Calculated properties

compound; symmetry; system; method; remark; result; experiment
monoclinic C14H14MnN2O5S2; C2/c, no. 15; -; r2SCAN+rVV10; -; formation energy from the elements -0.35 eV per atom; -
orthorhombic MnZr3S6; Cmc21, no. 36; -; DFT (r2SCAN); -; formation energy from the elements -1.60 eV per atom; -
wurtzite-derived Zn3MoN4; -; -; hybrid DFT (HSE06); -; net magnetic moment μ 0.00 Bohr magnetons per atom; -
RbZnMnCl5; C2/c; -; r2SCAN+U+rVV10 shifted to the HSE06 gap; -; "E_onset (direct absorption, α = 1/μm) 5.39 eV; computed offset of the absorption onset above the band gap 0.39 eV; E_onset (direct absorption, α = 10/μm) 5.64 eV; direct-transition absorption coefficient α(589 nm) 0.00 per μm; photovoltaic efficiency limit of a 0.5 μm film from direct optical transitions 0.0 %"; -
amorphous B0.7Si0.22Na0.08O1.53; -; -; r2SCAN+rVV10; a learned potential made the glass; specific mass 2.10 g/cc; -
tetragonal LiBeP; P4/nmm, no. 129; -; r2SCAN+rVV10; -; net magnetic moment μ 0.00 Bohr magnetons per atom; -
orthorhombic Mg6AgZn5; Cmmm, no. 65; -; DFT (r2SCAN); -; "Ag 4d PDOS per atom integrated over occupied states 9.9; centroid of the occupied Ag 4d PDOS (EF = 0) -5.61 eV; Zn 3d PDOS per atom integrated over occupied states 10; centroid of the occupied Zn 3d PDOS (EF = 0) -7.73 eV"; -
chalcopyrite AgInS2; I-42d; F on S's site; hybrid DFT (HSE06); -; "(+1/0) defect level above the top of the valence band 1.51 eV; (+1/0) defect level below the bottom of the conduction band 0.02 eV"; -
tetragonal C; P43212, no. 96; -; DFT (PBEsol); -; "VRH shear modulus G 500.9 GPa; modulus of elasticity (Hill average) 1074 GPa; elastic stiffness coefficient c11 1206 GPa; elastic stiffness coefficient c12 52.24 GPa; elastic stiffness coefficient c13 90.53 GPa"; "C (Fd-3m): shear modulus 535.7 GPa (295 K, Voigt-Reuss-Hill average of measured elastic constants); C (diamond, Fd-3m): Young's modulus 1200 GPa (approximate value)"
orthorhombic Sc2Ir2Zn; Immm, no. 71; -; DFT (r2SCAN); -; "plasma frequency 4.09 eV; root-mean-square Fermi velocity 4.69 ×10⁵ m/s; figure of merit ρ0λ 14.5 ×10⁻¹⁶ Ω m²; plasma frequency along the direction where it is lowest 3.14 eV; maximum plasma frequency 5.26 eV; ρ0λ along the best axis 9.09 ×10⁻¹⁶ Ω m²"; -
CdGaSbSe; R3m; Si on Ga's site, in the growth that favours it most; r2SCAN+rVV10 with HSE06 band edges; -; E_form (EF at midgap) 0.58 eV; -
orthorhombic K3Na6AsP2; Immm, no. 71; -; DFT (r2SCAN); -; "direction-averaged hole mass mh (harmonic mean) 0.388 m_0; frequency of the highest optical mode at Γ in the computed cell 211.6 1/cm; formation energy referenced to the Fm-3m phases of KNa2P and KNa2As 1.173 meV per atom"; -